At the r2SCAN, averaged at 300 K level, TlNbO3 [C2/c] shows an avg. mh* of 1.43 m0.
At the r2SCAN, averaged at 300 K level, Sr6Si2NH [I4/m, no. 87] shows an avg. mh* of 0.34 m0.
At the r2SCAN+rVV10, averaged at 300 K level, half-Heusler YNiSb shows an avg. mh* of 0.32 m0.
At the r2SCAN+rVV10, averaged at 300 K level, CrSI [F-43m] shows an avg. mh* of 3.10 m0.
According to r2SCAN+D4, averaged at 300 K, MoONCl [P2_1/m, no. 11] has an avg. mh* of 3.63 m0.
At the r2SCAN+rVV10, averaged at 300 K level, In3AsSe3 [Pmm2, no. 25] shows an avg. mh* of 0.90 m0.
At the a calculation of effective masses (r2SCAN on HSE06's structure, without spin-orbit coupling) level, cesium yttrium indium hydride (Cs2YInH6) [Fm-3m, no. 225] shows an avg. mh* of 0.62 m0, a m*_DOS,e of 1.49 m0, an effective electron mass mn* in the direction of lowest mass of 0.72 m0, a largest principal value of the conduction-band effective mass tensor of 0.72 m0, an interband spacing to the next-higher band at the electron band edge of 0.88 eV and a hole density-of-states effective mass of 1.46 m0.
At the r2SCAN+rVV10, averaged at 300 K level, InSe [R-3m] shows an avg. mh* of 0.30 m0. When InSe (3-layer polytype, R3m) is measured, the hole mass is 0.73 m_e (in the basal plane, photoluminescence of acceptor levels).
According to r2SCAN+rVV10, averaged at 300 K, silver cadmium scandium iodide (AgCdScI6) [P1, no. 1] has an avg. mh* of 1.28 m0.
According to a calculation of effective masses (r2SCAN on HSE06's structure, without spin-orbit coupling), Ba2SrTeO6 [R-3, no. 148] has an avg. mh* of 4.27 m0, a m*_DOS,e of 0.48 m0, an effective electron mass mn* in the direction of lowest mass of 0.48 m0, a largest principal value of the conduction-band effective mass tensor of 0.50 m0, an interband spacing to the next-higher band at the electron band edge of 1.31 eV and a hole density-of-states effective mass of 10.54 m0.
According to r2SCAN+rVV10, averaged at 300 K, magnesium manganese arsenide (Mg2MnAs2) [P-3m1, no. 164] has an avg. mh* of 0.34 m0.
According to r2SCAN+rVV10, averaged at 300 K, barium hafnium sulfide (Ba2HfS4) [I4/mmm, no. 139] has an avg. mh* of 1.02 m0.
According to r2SCAN+rVV10, averaged at 300 K, cesium palladium chloride (Cs2PdCl6) [Fm-3m, no. 225] has an avg. mh* of 2.60 m0.
According to r2SCAN, averaged at 300 K, cubic perovskite PbTiO3 has an avg. mh* of 0.481 m0.
According to r2SCAN, averaged at 300 K, lead gallium bromide (PbGaBr3) [R3c, no. 161] has an avg. mh* of 1.011 m0.
At the r2SCAN, averaged at 300 K level, rock-salt AgBr [Fm-3m] shows an avg. mh* of 0.65 m0. Experimentally, it has a hole mass of 1.71 m_e (single crystal, polaron mass; one of two values from band anisotropy, cyclotron resonance).